Calculated properties

[DFT-r2SCAN] Ti6VBi [Amm2, orthorhombic]: average net Bader charge per Ti atom = 0.41 e, average net Bader charge per V atom = -0.85 e, average net Bader charge per Bi atom = -1.60 e
[DFT-r2SCAN] L1₂-ordered Pt3Ag, isolated Si solute atom (remark: it replaces Ag): solution energy at the solubility limit = 1.16 eV, volume change = -4.1 Å³ per solute atom
[r²SCAN+SOC] 1T-PtS2 [P-3m1] (remark: The undoped crystal's own electrons and holes change the coefficient by 10 μV/K or more up to 10¹⁸ per cm³ at 600 K and up to 10¹⁹ at 900 K, and the second set's often at heavier doping and lower temperature too. Those values, of which some even have their sign reversed, hang on the gap, and on giving electrons and holes the same relaxation time. r2SCAN usually makes a gap too narrow. HSE06 gives these bands a gap of 1.30 eV): undoped Seebeck coefficient α at 600 K (scattering rate ∝ DOS) = -428 μV/K, undoped Seebeck coefficient α at 900 K (scattering rate ∝ DOS) = -190 μV/K
[DFT-r2SCAN] ZrTiCu4 [P4/mmm, tetragonal]: elastic modulus c11 = 154 GPa, elastic modulus c12 = 147 GPa, elastic modulus c13 = 120 GPa, elastic modulus c33 = 201 GPa, elastic modulus c44 = 65.3 GPa, elastic modulus c66 = 116 GPa
[SevenNet-l3i5 (machine-learned potential)] Pt2Zn4AlSi [P-6m2, hexagonal]: minimum optical phonon frequency ω_min at the Γ point (imaginary modes negative) = 40.13 1/cm
[DFT-r2SCAN] In2Zr8N9 [R-3m, rhombohedral]: formation enthalpy = -1.66 eV atom⁻¹
[DFT-r2SCAN] Ba3Ca [P4/mmm, tetragonal]: cohesive energy = 2.03 eV atom⁻¹, ρ = 3.13 g/cm3
[r²SCAN+D3(BJ)] Sb2AsO2 [C2/m, monoclinic]: ρ = 5.819 g/cm3, mean nearest-neighbour (NN) spacing = 2.094 Å, lattice parameter a = 11.29 Å, unit-cell parameter b = 3.576 Å, c = 11.13 Å, conventional unit-cell parameter β = 117.2 degrees
[DFT-r2SCAN] SbTeI [C2/m, monoclinic]: lattice parameter a = 14.339 Å, unit-cell parameter b = 4.289 Å, c = 9.625 Å, lattice parameter β = 130.00 degrees [lab value: a = 13.698, b = 4.229, c = 9.191 Å (monoclinic, single crystal, single-crystal XRD, on the paper's own axes)]
[r²SCAN+rVV10 with HSE06 band edges] Zr(10-11) [P63/mmc] contact on CaS(100) [Fm-3m], lattice match 2 (remark: this method failed a lab check: a barrier's change between two metals on one substrate): barrier height ΦBn = 0.621 eV, barrier height ΦBp = 2.77 eV
[DFT-r2SCAN] ScTiZn6 [P-6m2]: density of states at the Fermi level = 0.37 per eV per atom
[r²SCAN+rVV10] Cs2Ga6Ge3Te14 [P-3m1, trigonal]: shortest Ge–Ge bond length = 2.43 Å, shortest Ge–Te bond length = 2.58 Å, shortest Ga–Te bond length = 2.61 Å, shortest Cs–Te bond length = 4.14 Å